Computed values

We ran r2SCAN meta-GGA on Ga$_3$Fe$_2$Mn (space group Cmmm, orthorhombic) and found that its lattice constant a is 3.740 Å and its length of lattice vector c is 3.745 Å. When Ti vacancy in Ti2RhIrAs2 (space group Pm) (site 1a at 0 0 0, in the growth that favours it most) is calculated with r²SCAN with HSE06 band edges, the energy of formation for net charge -3 with the electron chemical potential at the VBM is 4.24 eV and the energy of formation for net charge -4 with the electron chemical potential at the VBM is 5.08 eV. When Rb2HfBr4F2 (space group C2/m) is calculated with HSE06 hybrid DFT, the theoretical bandgap is 4.43 eV. When chalcopyrite SnCdAs$_2$ (space group I$\bar{4}$2d, tetragonal) is calculated with r²SCAN+rVV10, the Cd 4d PDOS per atom integrated over occupied states is 10, the DOS-weighted average of E − E$_F$ over occupied Cd 4d states is -8.59 eV, the Sn 5s PDOS per atom integrated over occupied states is 1.3, the DOS-weighted average of E − E$_F$ over occupied Sn 5s states is -8.15 eV, the Sn 5p PDOS per atom integrated over occupied states is 2.2 and the As 4s PDOS per atom integrated over occupied states is 1.7. When a defect pair of gallium at the tin position and a hydrogen interstitial (Ga$_{Sn}$–H$_{i}$) in rutile SnO$_2$ (space group P4$_2$/mnm, tetragonal) is calculated with HSE06 hybrid DFT, the total spin moment for q = +1 is 1 μB and the total spin moment for q = 0 is 0 μB. We ran r²SCAN+rVV10 on SnBaS$_2$ (space group P2$_1$/c, monoclinic) and found that its rigidity modulus is 17 GPa and its modulus of elasticity in tension is 44 GPa. When the (120) surface plane of Bi$_4$AlGaCs$_4$ (space group P2$_1$/m, monoclinic) is calculated with r2SCAN meta-GGA, the surface energy per unit area is 0.27 J/m^2. We ran r2SCAN meta-GGA on Sr3Pd2Cu (space group Pnma) and found that its ħω_p is 2.11 eV, its rms band velocity at the Fermi level is 3.00 ×10⁵ m/s, its ρλ is 35.8 ×10⁻¹⁶ Ω m², its minimum plasma energy ħω_p is 2.05 eV, its maximum plasma energy ħω_p is 2.20 eV and its resistivity–mean free path product along the best axis is 32.7 ×10⁻¹⁶ Ω m². When interstitial O in Ba2Mg(BO3)2 (space group R-3m) is calculated with r²SCAN with HSE06 band edges (remark: further charges may be stable), the number of unpaired electrons (q = 0) is 0.00, the number of unpaired electrons (q = -1) is 1 and the number of unpaired electrons (q = -2) is 0.00. When Co$_6$Fe$_5$Si (space group Immm, orthorhombic) (u: 5.6, double counting: fixed, bands: pbesol, kelvin: 600) is calculated with PBEsol+DMFT at 600 K with U = 5.6 eV and a fixed double counting, the relative DMFT spectral weight of the magnetic ions at the poorer gap edge (taken as 0 for no gap or a gap set by a wide band) is 0.00 %. When MoNbTiSb$_2$Te$_5$ (space group Cm, monoclinic) is calculated with HSE06 hybrid DFT, the theoretical E$_g$^dir is 1.07 eV. We ran r²SCAN with HSE06 band edges on an indium vacancy defect (Vac$_{In}$) in orthorhombic perovskite InPrO$_3$ (remark: further charges may be stable) and found that its number of unpaired electrons (q = +1) is 0.00, its number of unpaired electrons (q = -2) is 1 and its number of unpaired electrons (q = -3) is 0.00. When UCsSe$_2$ (space group R$\bar{3}$m, rhombohedral) is calculated with r²SCAN+rVV10, the reflectance dip wavelength is 670 nm and the reflectance R(λ$_{dip}$) is 11 %. When OsFeTlO$_6$ (space group P312, trigonal) is calculated with r²SCAN+U, the m(Fe) is 3.93 μB, the m(Os) is -0.75 μB and the m(O) is 0.03 μB. We ran r²SCAN+rVV10 on V$_2$CrS$_6$ (space group P2/c, monoclinic) (temperature: 600 K) and found that its median heat-carrier MFP is 26 nm, its median velocity of the phonons responsible for heat conduction is 2.9 km s⁻¹ and its τ$_{median}$ of heat-conducting phonons is 7.9 ps. We ran HSE06 hybrid DFT on Ti$_2$PoO$_6$ (space group Pbcn, orthorhombic) and found that its static dielectric constant κ is 147.6. We ran DFT (PBEsol) on NbZr$_5$BC$_4$ (space group C2/m, monoclinic) and found that its E$_{form}$ is -0.78 eV atom⁻¹. We ran r2SCAN meta-GGA on NiNbB (space group C2/m, monoclinic) and found that its average QTAIM atomic volume of Nb is 12.2 Å^3, its average QTAIM atomic volume of Ni is 11.6 Å^3 and its average QTAIM atomic volume of B is 9.1 Å^3. When Pd$_4$Ca$_2$GeAs$_3$ (space group P$\bar{4}$m2, tetragonal) is calculated with r2SCAN meta-GGA, the CIE 1976 lightness is 80, the color coordinate a* is -1, the CIELAB b* is 28 and the CIELAB chroma is 28. We ran r²SCAN+rVV10 on Y$_2$CaO$_2$ (space group I4/mmm, tetragonal) and found that its E$_{form}$ is -2.53 eV atom⁻¹. We ran PBEsol+DMFT on MnCrHf$_2$ (space group Fm$\bar{3}$m, cubic) (uniaxial strain ε = -1% along [111]) and found that its largest persistent d-electron local moment in the paramagnet is 1.831 μB, its maximum instantaneous local moment of a d shell is 2.559 μB and its effective mass enhancement is 2.620. We ran r2SCAN meta-GGA on CaPdF4 (space group I4/mcm) (at 600 K) and found that its third-order anharmonic force in classically sampled thermal configurations as a percent of the harmonic force is 28, its percent 4-phonon contribution to τ⁻¹ of heat-carrying phonons is 11 and its percentage of lattice thermal conductivity from wave-like tunnelling is 17. When the (101) surface plane of LiBrO$_4$·H$_2$O (space group C2/c, monoclinic) (a half layer of O termination above a half layer of O and H, from the bulk band edges) is calculated with HSE06 hybrid DFT, the surface IP is 9.54 eV. When the (010) surface of Y3Os (space group Pnma) is calculated with r2SCAN meta-GGA, the work function φ is 2.72 eV. We ran r2SCAN meta-GGA on a neutral V vacancy in VPd2 (space group Immm) (V-rich) and found that its E$_f$ is 2.27 eV. We ran PBEsol+D3 on Ga$_3$SbAs$_2$ (space group I$\bar{4}$m2, tetragonal) (remark: without LO-TO splitting) and found that its ω$_{max}$(Γ) is 259 cm^-1. We ran r2SCAN meta-GGA on the ErSb/InGaP$_2$(110) interface and found that its interface energy is 0.338 J/m^2. When Sc2Te3 (space group Fddd) is calculated with r²SCAN with spin–orbit coupling (remark: The undoped crystal's own electrons and holes change the coefficient by 10 μV/K or more up to 10¹⁹ per cm³ at 300 K, up to 10²⁰ at 600 K and up to 10²⁰ at 900 K, and the second set's often at heavier doping and lower temperature too. Those values, of which some even have their sign reversed, hang on the overlap, and on giving electrons and holes the same relaxation time. r2SCAN can close a real gap. HSE06 gives these bands a gap of 0.26 eV), the thermopower of the undoped material at room temperature assuming DOS-proportional scattering is 73 μV K⁻¹, the thermopower of the undoped material at 600 K assuming DOS-proportional scattering is 66 μV K⁻¹ and the thermopower of the undoped material at 900 K assuming DOS-proportional scattering is 60 μV K⁻¹. As measured, Cd(OH)Cl (P63mc) has a volume of 14.87 Å³/atom (diffraction). When Cd(OH)Cl (space group P63mc) is calculated with r²SCAN+rVV10, the cell volume per atom is 14.7 Å³/atom. We ran DFT (PBEsol) on Ga$_2$ZnIr$_3$ (space group P4/mmm, tetragonal) and found that its stiffness matrix element C33 is 364.6 GPa, its stiffness matrix element C44 is 106.2 GPa, its intraband plasma frequency ω$_p$ (isotropic average) is 5.814 eV, its in-plane Drude plasma frequency is 5.974 eV, its Drude plasma energy ħω_p along the c axis is 5.478 eV and its ⟨ρλ⟩ (orientational average) is 14.66 10⁻¹⁶ Ω m². When Hf2ZrNbO (space group P4/mmm) is calculated with r2SCAN meta-GGA, the density of states at the Fermi level with spin-orbit coupling is 0.52 per eV per atom and the cohesion energy calculated with SO coupling is 6.46 eV atom⁻¹. We ran r²SCAN+rVV10 on hexagonal AuSn(0001) grown on trigonal MgBr$_2$(0001) and found that its shortest nearest-neighbour distance across the interface is 3.01 Å.